Computed values

Crystal; Symmetry; System; Theory; Computed smallest direct gap [eV]; experimental value
Ga2TeSe; -; sheet, two layers, turned 180°, Se over Ga; HSE06@PBE; 1.597; -
CaAlSiH; P3m1; -3% biaxial strain in the (0001) plane; revPBE+D3(BJ); 1.537; -
In7AlN8; Pm; +0.5% biaxial strain in the (001) plane; r²SCAN; 0.365; -
InGa2N3; I-4m2; -; PBE0@PBE; 2.414; -
GaBP2; R3m; -; PBE+D3(BJ); 1.223; -
zinc-blende ZnS; -; +0.8% biaxial strain in the (001) plane; HSE06@PBE; 3.348; unstrained ZnS (β, F-43m): band gap 3.66 eV
Li8HfO6; R-3; -; AM05; 5.764; -
Ba2SnTiO6; Amm2; +0.5% uniaxial strain along [001]; HSE06+D3(BJ); 4.309; -
KNa2CuO2; I4mm; -; GW (G₀W₀@PBE); 3.771; -
rutile ZnF2; P42/mnm; +3% biaxial strain in the (001) plane, other dimensions held; LDA+U; 4.056; unstrained ZnF2 (P42/mnm): band gap 7.0 eV
rock-salt CaO; Fm-3m; -; GW (G₀W₀@LDA); 6.562; smallest direct gap 6.88 eV (NaCl structure, 2 K, at X)
β-SiC; -; at 20 GPa; PW91; 4.828; SiC (3C, F-43m) at ambient pressure: smallest direct gap 6.0 eV (298 K)
CuInCl4; R-3m; -; PBE+D3; 0.905; -
2H-SnS2; P-3m1; +2% biaxial strain in the (0001) plane; HSEsol; 2.020; unstrained SnS2 (CdI2 type (C6), P-3m1): smallest direct gap 2.88 eV (direct transition, optical absorption)
monoclinic NaOH; P21/m; -3% uniaxial strain along [100]; HSE06@PBE; 4.658; -
CdZnS2; P63mc; (10-10) surface, 3.5 Å film; HSE; 3.136; -
B1 CsCl; -; -; HSE; 6.277; CsCl (Pm-3m): band gap 8.3 eV
MgB2SnO6; R-3; -; HSE06@PBE; 5.820; -
PbFCl-type LaSF; -; +3% biaxial strain in the (001) plane; PBE0@PBE; 3.447; unstrained LaSF (tetragonal, PbFCl type, P4/nmm): optical gap 3.0 eV (diffuse reflectance)
TlGaTe2; -; two-dimensional crystal; HSE06@PBE; 1.311; -
cuprite Cu2O; -; at 16 GPa; GGA-PBEsol; 0.747; Cu2O (cuprite, Pn-3m) at ambient pressure: band gap 2.17 eV
scheelite LuVO4; -; (0 0 1) surface, 5.5 Å film; GGA-PBE; 2.956; bulk LuVO4 (I41/amd): band gap 3.76 eV (optical absorption)
cubic HgF2; -; at 3 GPa; PBE+SOC; 0.537; -
MgZnSe2; R-3m; -; HSE06@PBE; 1.534; -